The electron affinity of cerium (Ce) is 58 kJ/mol.

The electron affinity of zirconium (Zr) is 42 kJ/mol.

The electron affinity of strontium (Sr) is 5.0 kJ/mol.

Tables give the electron affinity of hafnium (Hf) as 17 kJ/mol.

For calcium (Ca), the electron affinity is 2.4 kJ/mol.

What is the electron affinity of uranium (U)? It is 30 kJ/mol.